DFT results

formula, symmetry, case, functional, remark, result, lab value
CaMn2O4, Fddd, -, r²SCAN+U, -, modulus of elasticity in shear 46 GPa; Young's modulus 121 GPa, -
Sr3Re2O9, R-3m, -, r²SCAN, -, L* 30; CIELAB red-green coordinate a* -7; CIELAB b* -22; C* value in CIELAB color space 23, -
Zn2(O2)F4, C2/m, -, r²SCAN+rVV10, -, hole effective mass along the a axis 6.0 m₀; hole effective mass along b 18 m₀, -
BaMg3(CO3)4, R32, T = 600 K, r²SCAN, -, phonon frequency below which 50% of the heat is carried for a grain size of 100 nm 84 cm^-1; phonon frequency below which 90% of the heat is carried for a grain size of 100 nm 292 cm^-1, -
Ag2FeGeSe4, Pmn21, -, r²SCAN, -, incompressibility 53 GPa, -
CaSbO2At, Cmcm, -, r²SCAN, -, mean Bader basin volume V_Bader of Ca 13.6 Å3; mean Bader basin volume V_Bader of Sb 19.0 Å3; mean Bader basin volume V_Bader of O 14.5 Å3; mean Bader basin volume V_Bader of At 45.7 Å3, -
a-NbTaGeOx (Nb:Ta:Ge = 59:24:17), -, -, r²SCAN with HSE06's shift, a learned potential made the glass, calculated Tauc gap 4.255 eV; refractive index at 633 nm 2.113, -
Hf2Zr2O, C2/m, -, r²SCAN, -, ΔH_f -1.20 eV per atom, -
KNaNbOF5, Pna21, -, r²SCAN, -, E above hull 4 meV/atom; E_coh per atom 4.97 eV per atom; mass per unit volume 3.11 g/cm3, -
Y3MnGa12, P4/mmm, -, r²SCAN, -, m(Mn) 3.82 μ_B, -
Rb2TiF5(010) surface, Immm, 15.8-Å-thick slab, SCAN+rVV10, -, workfunction 2.51 eV, -
K4AuI3, Cmmm, -, r²SCAN+rVV10, -, minimum potassium–gold bond distance d_min 3.39 angstrom; minimum potassium–iodine bond distance d_min 3.46 angstrom, -
Ru2GeSi, P21, -, r²SCAN, -, modulus of elasticity in shear 101 GPa; Young's modulus 259 GPa, -
zinc blende cadmium sulfide, -, -, LDA, -, mean atomic volume 23.8 Å³/atom, volume = 24.81 Å³/atom (diffraction)
SrMg8Zn4, I4/mmm, -, r²SCAN, -, closest Zn–Zn contact distance 2.76 angstrom; minimum magnesium–zinc bond distance d_min 2.85 angstrom; closest Mg–Mg contact distance 2.97 angstrom; minimum strontium–magnesium bond distance d_min 3.45 angstrom, -
CaZrTi2O7, P-1, -, r²SCAN, -, energy separation ΔE to the next valence band 0.01 eV, -